Calculated properties

B1 ZnO | DFT (r2SCAN) | crystal density: 6.94 g/cm^3 | energy relative to competing phases: 102 meV per atom | cohesive energy per atom: 3.66 eV/atom; vs measured: density 6.91 g/cm³ (rock salt); ZnO (P63mc): cohesive energy 3.78 eV per atom
BaHgO₂ [R-3m, #166] | r2SCAN+rVV10 | crystal density: 6.57 g/cm^3 | energy relative to competing phases: -127 meV per atom | cohesive energy per atom: 3.96 eV/atom
RbCuTe [P6₃/mmc, #194] | DFT (PBEsol) | constant-volume pressure rise per kelvin at 300 K from DFT-PBEsol: 1.86 MPa/K | adiabatic temperature rise per unit pressure at 300 K (PBEsol): 14.1 K/GPa
PbMn₂GeO₆ [R3, #146] | r2SCAN+rVV10 | formation energy per atom: -1.80 eV/atom
ThAs [Fm-3m, #225] | r2SCAN+rVV10 | formation energy per atom: -1.60 eV/atom
Hg₅As₂I₄ [I-4, #82], carriers: electrons | PBEsol, with HSE06's band energies | electron mobility μe along the most favorable axis, from full electron–phonon matrix elements: 280 cm² V⁻¹ s⁻¹ | ab-plane electron mobility μe for tetragonal, trigonal or hexagonal symmetry: 280 cm² V⁻¹ s⁻¹ | electron mobility along [001] (tetragonal) or [0001] (trigonal or hexagonal): 250 cm² V⁻¹ s⁻¹ | μ(m*_DOS/m0)^(3/2) for electrons: 15 cm² V⁻¹ s⁻¹ | electron momentum relaxation time: 24 fs | n-type Seebeck coefficient magnitude predicted by that model for 10¹⁸ carriers/cm³: 270 μV K⁻¹
wurtzite GaN | DFT (PBEsol) | lowest optical phonon frequency at Γ (imaginary shown as negative): 136.1 1/cm | average ε∞: 5.852 | direction-averaged n(0): 2.419; vs measured: electronic permittivity 5.35, refractive index 2.4 (wurtzite, at 555 nm, 300 K)
ordered Zr₀.₅Hf₀.₅O₂ [P2₁/m, #11], Y atom occupying a Zr lattice site (YZr), 1 in 4 | DFT (PBE) | calculated max. energy gap near EF: 4.226 eV | calculated energy separation between the highest filled and lowest empty states: 0.214 eV
ceria (CeO₂), +1% uniaxial strain along [111] | DFT (PBEsol) | lowest optical phonon frequency at Γ (imaginary shown as negative): 272.9 1/cm
LiAuS [Fddd, #70] | DFT (PBE) | formation energy per atom: -0.74 eV/atom
Ga₂AlAs₃ [Imm2, #44], -0.8% uniaxial strain along [010] | DFT (PBE) (remark: doubtful) | total (electronic + ionic) dielectric constant: 15.3
fcc La [Fm-3m] | PET-OMAD-S (machine-learned potential) | polycrystalline longitudinal sound velocity: 2.094 km/s | isotropic aggregate VS: 0.486 km/s | Debye temperature from elastic constants: 51.11 K; vs measured: Debye temperature 139 K (β, A1); La (P63/mmc): transverse speed of sound 1.51 km/s; La (hexagonal, P63/mmc): longitudinal speed of sound 2770 m/s (293 K)